DFT results

When GeIrO4 in #65 is calculated with r2SCAN (remark: the magnetic order is undecided), the net moment is 0.0 μB/atom.

When Lu3Cr2Si3 in #63 is calculated with r2SCAN, the net moment is 0.0 μB/atom.

We ran r2SCAN+rVV10 on C1b MnNiSb and found that its net moment is 1.3 μB/atom. Experimentally, it has a saturation moment per atom of 1.283 μB.

We ran rev-vdW-DF2 on B20 CrGe (ε_[111] = +1.5%, uniaxial) and found that its net moment is 0.4 μB/atom.

When GdMoN3 in #15 is calculated with r2SCAN, the net moment is 0.0 μB/atom.

We ran r2SCAN on Fe2Ge in #164 and found that its net moment is 1.6 μB/atom.

When Zn2AuO3 in #12 is calculated with r2SCAN, the net moment is 0.0 μB/atom.

We ran PBEsol+U on SnB2VO6 in #148 (ε_[0001] = -2.4%, uniaxial) and found that its net moment is 0.1 μB/atom.